With DFT-r2SCAN, we obtain for W2FePt (space group I4/mmm) an energy above hull of 169 meV/atom, a cohesive energy of 6.57 eV/atom, a states at Fermi level of 0.44 per eV per atom, an unenhanced Sommerfeld coefficient of 4.16 mJ/(mol K²), a density of 17.61 g/cm³ and a formation energy with spin-orbit coupling of 0.011 eV/atom.

Calculations on TiCo7 (space group Fm-3m) with PBEsol+DMFT yield an electronic heat capacity coefficient γ of 53.752 mJ/(mol K²).

With DFT-r2SCAN, we obtain for Mg2MnCr3S8 (space group R-3m) a vibrational entropy (50 K) of 20 J/(mol K), a vibrational entropy (100 K) of 84 J/(mol K), a vibrational entropy (200 K) of 231 J/(mol K), a vibrational entropy (298 K) of 346 J/(mol K), a vibrational entropy (600 K) of 574 J/(mol K) and a vibrational entropy (1000 K) of 749 J/(mol K).

Calculations on Co2AlO4 (space group Imma) with r²SCAN+U yield a vibrational entropy (50 K) of 2.1 J/(mol K), a vibrational entropy (100 K) of 14.0 J/(mol K), a vibrational entropy (200 K) of 51.8 J/(mol K), a vibrational entropy (298 K) of 92.4 J/(mol K), a vibrational entropy (600 K) of 191.1 J/(mol K) and a vibrational entropy (1000 K) of 275.1 J/(mol K).

Calculations on Ba8Bi5Se (space group I-4) with r²SCAN+rVV10 yield an energy above hull of 9 meV/atom, a cohesive energy of 3.72 eV/atom, a states at Fermi level of 0.64 per eV per atom, an unenhanced Sommerfeld coefficient of 21.0 mJ/(mol K²), a density of 6.40 g/cm³ and a formation energy with spin-orbit coupling of -1.356 eV/atom.

With DFT-r2SCAN, we obtain for Y2AuGa (space group Amm2) an energy above hull of 32 meV/atom, a cohesive energy of 4.45 eV/atom, a states at Fermi level of 0.58 per eV per atom, an unenhanced Sommerfeld coefficient of 5.44 mJ/(mol K²), a density of 7.74 g/cm³ and a formation energy with spin-orbit coupling of -0.850 eV/atom.

Calculations on LaTeF (space group P-6m2) with DFT-r2SCAN yield a lowest optical phonon at the zone centre (negative if imaginary) of 112.5 cm⁻¹, a mean linear thermal expansion coefficient at 300 K of 12.99 10⁻⁶/K, a thermal expansion coefficient across the c axis at 300 K of 14.08 10⁻⁶/K, a thermal expansion coefficient along the c axis at 300 K of 10.83 10⁻⁶/K, a mean Grüneisen parameter at 300 K of 1.768 and a heat capacity at constant pressure at 300 K of 72.45 J/(mol K).

Calculations on double perovskite Ba2ZnMoO6 with DFT-r2SCAN yield an isochoric heat capacity (50 K) of 44 J/(mol K), an isochoric heat capacity (100 K) of 103 J/(mol K), an isochoric heat capacity (200 K) of 172 J/(mol K), an isochoric heat capacity (298 K) of 204 J/(mol K), an isochoric heat capacity (600 K) of 236 J/(mol K) and an isochoric heat capacity (1000 K) of 244 J/(mol K).

Calculations on La3Si2 (space group Immm) with DFT-r2SCAN yield an energy above hull of 54 meV/atom, a cohesive energy of 4.89 eV/atom, a states at Fermi level of 0.72 per eV per atom, an unenhanced Sommerfeld coefficient of 8.50 mJ/(mol K²) and a density of 5.60 g/cm³. In the lab, La3Si2 (P4/mbm) shows a density of 5.633 g/cm³ (X-ray).

With PBEsol+DMFT, we obtain for Ba2IrNiZn6 (space group R-3m) (-2% uniaxial strain parallel to [1-100]) an electronic heat capacity coefficient γ of 8.21 mJ/(mol K²).

With PBEsol+DMFT, we obtain for Cu2NiSn (space group P4/mmm) (-3% uniaxial strain parallel to [110]) an electronic heat capacity coefficient γ of 4.208 mJ/(mol K²).

With DFT-PBEsol, we obtain for GaSb a mean linear thermal expansion coefficient at 300 K of 6.394 10⁻⁶/K, a mean Grüneisen parameter at 300 K of 0.722, a heat capacity at constant pressure at 300 K of 47.78 J/(mol K) and an entropy at 298.15 K of 77.48 J/(mol K). In experiments on it, the linear thermal expansion coefficient is 6.35 10⁻⁶/K (300 K, handbook value), the Grüneisen parameter is 0.75 (high-temperature value, thermal expansion), the heat capacity is 48.6 J/(mol K) (zincblende, single crystal, 298 K) and the standard entropy is 77.4 J/(mol K) (298 K).